Calculated properties

- RhPdZn2 in Fm-3m: r²SCAN average volume per atom 13.5 A^3/atom
- CoSnF7 in P21/c: r2SCAN+U+rVV10 average volume per atom 12.4 A^3/atom
- trigonal HoErGeBr₂ in P3m1: r2SCAN+rVV10 average volume per atom 28.0 A^3/atom
- Ta3Mo5 in Im-3m: r²SCAN average volume per atom 16.4 A^3/atom
- PtAlCrO6 in P42nm: r²SCAN average volume per atom 9.7 A^3/atom
- triclinic AgAl₅ in P1: MACE-MPA-0 (machine-learned potential) average volume per atom 16.7 A^3/atom
- tetragonal Sr₂Ir₃CuGe₄ in P4̄m2: r²SCAN average volume per atom 18.9 A^3/atom
- cubic TiPt₄Cu in F4̄3m: r²SCAN average volume per atom 16.2 A^3/atom
- CuSiSO2 in Pmc21: rVV10 average volume per atom 14.8 A^3/atom
- GdAgSn in P63mc: r²SCAN average volume per atom 24.2 A^3/atom
- In2GaS in Cmcm, -2% biaxial strain in the (010) plane: r²SCAN average volume per atom 21.9 A^3/atom
- triclinic C₁₀H₂F₄O₂S in P1̄, at a pressure of 2 GPa: HSE06+D3(BJ) average volume per atom 10.6 A^3/atom; vs lab value: C10H2F4O2S (P-1) at ambient pressure: volume 11.88 Å³/atom (120 K, diffraction)
- geikielite (MgTiO₃) in R3̄, (112̄0) in-plane biaxial strain of +1%: r²SCAN average volume per atom 10.4 A^3/atom; vs lab value: unstrained MgTiO3 (R-3): volume 10.26 Å³/atom (diffraction)
- InSe3 in P1: HSE06+D3(BJ) average volume per atom 27.4 A^3/atom
- orthorhombic Mg₂Ni₇P₄ in Pmn2₁: r²SCAN average volume per atom 12.4 A^3/atom
- US2O9 in P-1: r²SCAN average volume per atom 14.3 A^3/atom
- triclinic I₂Br in P1: HSE06+D3(BJ) average volume per atom 39.4 A^3/atom
- tetragonal PtNi₄ in I4/m, under uniaxial strain of -3% in the [110] direction: MEAM (force field) average volume per atom 11.6 A^3/atom
- monoclinic In₇Si in P2₁/m: r²SCAN average volume per atom 26.3 A^3/atom
- rhombohedral ScNaS₂ in R3̄m: HSE06 average volume per atom 20.1 A^3/atom
- rhombohedral Ti₅Al₂C₃ in R3̄m: r²SCAN average volume per atom 13.2 A^3/atom
- ScW4B in Cmcm: r²SCAN average volume per atom 14.8 A^3/atom
- orthorhombic HoWC₂ in Pnma: r²SCAN average volume per atom 12.8 A^3/atom
- NdNiO2 in P4/mmm: r²SCAN average volume per atom 12.6 A^3/atom; vs lab value: volume 12.61 Å³/atom (diffraction)